Fe2(PO4)Cl in C2/c, no. 15 was studied in r2SCAN+U shifted to the HSE06 gap, where its refractive index in the long-wavelength limit equals 1.78, its ion-clamped dielectric constant equals 3.18, its n(589 nm) equals 1.81, its zero-frequency electronic birefringence Δn(0) equals 0.056, its birefringence at a wavelength of 589 nm equals 0.062 and its Vd equals 39.
Within r2SCAN shifted to the HSE06 gap + SOC, BiAlF6 in R-3, no. 148 is found to have a refractive index in the long-wavelength limit of 1.59, an ion-clamped dielectric constant of 2.54, a n(589 nm) of 1.61, a zero-frequency electronic birefringence Δn(0) of 0.000, a birefringence at a wavelength of 589 nm of 0.000 and a Vd of 40.
KNaNb2O6 in Pm, no. 6 was studied in r2SCAN shifted to the HSE06 gap, where its refractive index in the long-wavelength limit equals 2.13, its ion-clamped dielectric constant equals 4.53, its n(589 nm) equals 2.20, its zero-frequency electronic birefringence Δn(0) equals 0.085, its birefringence at a wavelength of 589 nm equals 0.106 and its Vd equals 21. When KNaNb2O6 (alloy, Amm2) is measured, the electronic permittivity is 4.8 (99% dense, 295 K, oscillator fit to infrared reflectivity and THz spectra). When Na0.5K0.5NbO3 (alloy, Amm2) is measured, the refractive index is 2.23 (film, at 670 nm, along c, 298 K, approximate value, waveguide refractometry).
RbNa2NpI6 in R3, no. 146 was studied in r2SCAN+rVV10 shifted to the HSE06 gap, where its refractive index in the long-wavelength limit equals 1.81, its ion-clamped dielectric constant equals 3.26, its n(589 nm) equals 1.85, its zero-frequency electronic birefringence Δn(0) equals 0.019, its birefringence at a wavelength of 589 nm equals 0.024 and its Vd equals 28.
Within r2SCAN shifted to the HSE06 gap + SOC, Tl3NbSe3S in R3m is found to have a refractive index in the long-wavelength limit of 2.84, an ion-clamped dielectric constant of 8.08, a n(589 nm) of 3.25, a zero-frequency electronic birefringence Δn(0) of 0.016, a birefringence at a wavelength of 589 nm of 0.008 and a direct optical absorption onset E_onset at 1 μm⁻¹ of 2.45 eV.
CsHo3Te5 in Pnma, no. 62 was studied in r2SCAN+rVV10 shifted to the HSE06 gap, where its refractive index in the long-wavelength limit equals 2.67, its ion-clamped dielectric constant equals 7.15, its n(589 nm) equals 3.15, its zero-frequency electronic birefringence Δn(0) equals 0.094, its birefringence at a wavelength of 589 nm equals 0.114 and its direct optical absorption onset E_onset at 1 μm⁻¹ equals 2.14 eV.
Within r2SCAN shifted to the HSE06 gap, V2Ir2GeSi in Pm is found to have a refractive index in the long-wavelength limit of 4.50, an ion-clamped dielectric constant of 20.2, a n(589 nm) of 7.88, a zero-frequency electronic birefringence Δn(0) of 0.005, a birefringence at a wavelength of 589 nm of 0.112 and a direct optical absorption onset E_onset at 1 μm⁻¹ of 1.97 eV.
Within r2SCAN shifted to the HSE06 gap, Ba3Bi2TeO9 in P-3c1, no. 165 is found to have a refractive index in the long-wavelength limit of 2.19, an ion-clamped dielectric constant of 4.82, a n(589 nm) of 2.30, a zero-frequency electronic birefringence Δn(0) of 0.047, a birefringence at a wavelength of 589 nm of 0.050 and a Vd of 14.